Calculated properties

GGA-PBE predicts that Mn2Co4BeSi in P4/mmm has a magnetic moment of 1.00 μB per atom.
r²SCAN gives AuIn2 in Fm-3m (+0.5% uniaxial strain along [001]) an e-ph resistivity at 300 K (I ∥ ab) of 7.972 micro-ohm cm, a c-axis electron-phonon resistivity at 300 K of 7.845 micro-ohm cm, a λe-ph of 0.413 and an electronic MFP λe (T = 300 K) of 15.01 nm. Experimentally, unstrained AuIn2 (Fm-3m) has a resistivity of 6.3 μΩ cm (273 K) and a resistivity of 8 μΩ cm (295 K, quoted from Jan et al.).
r²SCAN predicts that sodium hexafluorotitanate in P-31m has a volumetric mass density of 3.01 g/cm³, an energy relative to competing phases of 12 meV atom⁻¹ and a cohesive energy per atom of 4.80 eV atom⁻¹. In experiments on Na2TiF6 (hexagonal, P-3m1), the density is 2.78 g/cm³.
MACE-MPA-0 (machine-learned potential) predicts that thallium tantalum selenide in I-43m has an E_form of -0.61 eV atom⁻¹.
r²SCAN+rVV10 predicts that K9I8 in P-3m1 has a magnetic moment of 0.00 μB per atom.
r²SCAN+U gives LiGa2CrF6 in Fm-3m a calculated minimum direct band gap of 3.48 eV.
GGA-PBE gives monoclinic gadolinia in C2/m an E_form of -3.42 eV atom⁻¹. Experiment gives it a formation enthalpy of -1815 kJ/mol (B-type).
PBE+SOC predicts that face-centered cubic gold (under biaxial strain of -1.5% in the (110) plane) has a near-Fermi-level density of states (DOS, window half-width ≈ 0.2 eV) of 0.292 states/eV per atom and a mean Fermi velocity ⟨vF⟩ of 13.10 10⁵ m/s.
PBE+D3(BJ) gives a free-standing 2D crystal of SnMoS4 in Cm (2L) a cleaving energy of 0.48 J/m².
VASP (PBEsol) predicts that a crystal of InAs with zinc doping of 10^19.45 per cm³, thermally annealed at 450 °C following 900 °C growth at anion share 0.66 under hydrogen at 10^−1 bar has a log10 p (cm^-3) of 19.45, a log₁₀(compensating charge density/cm⁻³) of 16.47, a log10 dopant solubility [cm^-3] of 21.03 and a supersaturation Δμ of -0.649 eV.
r²SCAN gives KSbO2 in C2/c a self-trapped hole (STH) binding energy of 0.36 eV and a self-trapped hole (STH) level above Ev of 1.10 eV.
vdW-DF-cx gives Bi3TeI in R3m a calculated energy gap of 0.00 eV.
HSE predicts that CsGeClF2 in P2_1/m has a calculated minimum direct band gap of 4.48 eV.
GGA-PBE predicts that ZrSiS in P4/nmm has a lowest optical phonon frequency at Γ (imaginary shown as negative) of 129.9 cm^-1.
r²SCAN predicts that LiZnInO3 in Imm2 has a magnetic moment of 0.00 μB per atom.
r²SCAN predicts that HfNbP in Pnma has a volumetric mass density of 10.00 g/cm³, an energy relative to competing phases of -105 meV atom⁻¹, a cohesive energy per atom of 6.52 eV atom⁻¹ and a DOS(EF) of 0.45 per eV per atom.
r²SCAN+U+rVV10 gives SrCrTeO6 in P-421m a volumetric mass density of 4.60 g/cm³ and an energy relative to competing phases of 205 meV atom⁻¹.
HSE gives orthorhombic silver tantalate in Cmcm a calculated energy gap of 3.29 eV.
GGA-PBE predicts that rhombohedral LAO has a static k value of 29.4. When it is measured, the static permittivity is 26.4 (perovskite, single crystal, capacitance).
GGA-PBEsol predicts that NaGaTe2 in I4/mcm has an E_form of -0.57 eV atom⁻¹.
r²SCAN+rVV10 predicts that lutetium carbodiimide in R32 has a V/N of 15.0 Å³ per atom. When Lu2(CN2)3 (R32) is measured, the volume is 15.16 Å³/atom (293 K, diffraction).
HSE predicts that Na2Li2Cu2Se3 in Immm has a V/N of 18.5 Å³ per atom.
PBEsol+DMFT at 600 K with a fixed double counting predicts that YMnNi in Imma (double counting: fixed, kelvin: 600) has a minimum of the magnetic-ion character at the VBM and at the CBM (DMFT, 0 if gapless or if the gap is set by a wide band) of 0.0 %.
r²SCAN+rVV10 predicts that Ca2BCF3 in P4/mbm has a volumetric mass density of 3.10 g/cm³, an energy relative to competing phases of 9 meV atom⁻¹ and a cohesive energy per atom of 5.92 eV atom⁻¹.
r²SCAN+U gives SrNiF6 in R-3m a calculated minimum direct band gap of 2.27 eV.
GGA-PBEsol predicts that Ir2RhAg in P3m1 has a ΘD (elastic) of 349.7 K.
GGA-PBE gives ordered Ba0.5Sr0.5HfO3 in P4/nbm (remark: doubtful) a mh* (harmonic average over directions) of 2.004 m₀.
r²SCAN+rVV10 gives Cs2NaYH6 in Fm-3m a volumetric mass density of 3.31 g/cm³, an energy relative to competing phases of 69 meV atom⁻¹ and a cohesive energy per atom of 2.51 eV atom⁻¹.
r²SCAN predicts that BaMg2PbH2 in P-3m1 has a calculated energy gap of 0.00 eV.
GGA-PBEsol gives K3GaP2 in Ibam (temperature: 300) a largest principal value of the PBEsol BTE lattice thermal conductivity tensor at 300 K of 1.36 W/m-K, a smallest principal value of the PBEsol BTE lattice thermal conductivity tensor at 300 K of 0.91 W/m-K, a max/min anisotropy ratio of κ_lat at 300 K from Boltzmann transport calculations using the PBEsol functional of 1.50, an orientation-averaged κph at 300 K with all elements monoisotopic, from PBEsol Boltzmann transport of 1.12 W/m-K, a mean relative phonon linewidth at 300 K (BTE, PBEsol) of 3.8 % and a PBEsol BTE phonon MFP at 50% thermal conductivity accumulation at 300 K of 11.6 nm.
PBE+D3(BJ) predicts that a free-standing 2D crystal of HfSnS2Se2 in Pm (1L nanosheet) has a cleaving energy of 0.35 J/m².
GGA-PBE gives α-zirconium (at 1.5 gigapascals) a lowest optical phonon frequency at Γ (imaginary shown as negative) of 70.69 cm^-1.